When Ca5AgGa4 (P4/mmm, no. 123) is calculated with r²SCAN, the compression modulus is 42 GPa.
When CaY4Al5 (P4/mmm, no. 123) is calculated with r²SCAN, the compression modulus is 59 GPa.
When La4GaBiN (Cmcm) is calculated with r2SCAN+rVV10, the compression modulus is 59 GPa.
We ran MACE-MPA-0+D3(BJ) (machine-learned potential) on RbNbS2 (P-6m2, no. 187) and found that its compression modulus is 91 GPa.
We ran r2SCAN+rVV10 on Ba4Ga4SnSe12 (P-42_1c, no. 114) and found that its compression modulus is 36 GPa.
When Si2BP (Pmm2, no. 25) is calculated with r²SCAN, the compression modulus is 120 GPa.
When Sr2CaSbBrCl2 (P4/mmm, no. 123) is calculated with PET-OMAD-S (machine-learned potential), the compression modulus is 31 GPa.
We ran MACE-MPA-0 (machine-learned potential) on CaCoSn (P4/nmm, no. 129) and found that its compression modulus is 45 GPa.
When CrVSe3 (P2_1/m, no. 11) is calculated with r²SCAN, the compression modulus is 59 GPa.
When Hf4CuAg (P4/mmm) is calculated with r²SCAN, the compression modulus is 122 GPa.
When ZnSc2Zr (P4/mmm, no. 123) is calculated with GGA-PBEsol, the compression modulus is 78 GPa.
When RbSrBr2Cl (Cmcm, no. 63) is calculated with r2SCAN+rVV10, the compression modulus is 22 GPa.
We ran HSE on K2GeSnBi2 (P3m1, no. 156) and found that its compression modulus is 23 GPa.
We ran r²SCAN on ZnAl2SnN4 (I-42m, no. 121) and found that its compression modulus is 181 GPa.
We ran r²SCAN on Mg2NCl (R-3m) and found that its compression modulus is 89 GPa.
When NaO2 (Pnnm, no. 58) is calculated with r2SCAN+rVV10, the compression modulus is 38 GPa.
We ran r2SCAN+rVV10 on TlTbS2 (R-3m, no. 166) and found that its compression modulus is 53 GPa.
We ran r2SCAN+rVV10 on hexagonal ZnTe (P6_3mc, no. 186) and found that its compression modulus is 52 GPa. Experimentally, ZnTe (zinc blende (ZnTe-I), F-43m) has a bulk modulus of 50.6 GPa (powder, high-pressure XRD).
We ran r2SCAN+U on SrCrF4 (C2/c, no. 15) and found that its compression modulus is 55 GPa.
When LaPd3Ga2 (P6/mmm, no. 191) is calculated with r²SCAN, the compression modulus is 126 GPa.
When Ni2CuAg5 (P2/m, no. 10) is calculated with EAM (force field), the compression modulus is 118 GPa.
We ran r²SCAN on SrPt2Zn9 (I41/amd) and found that its compression modulus is 97 GPa.
When Ni2Si (P4/nmm, no. 129) is calculated with r²SCAN, the compression modulus is 203 GPa. Measurements on Ni2Si (orthorhombic Pbnm, Pnma) find a bulk modulus of 147 GPa (x-ray diffraction).
We ran r2SCAN+rVV10 on Ba3TaAs3O (Pnma, no. 62) and found that its compression modulus is 42 GPa.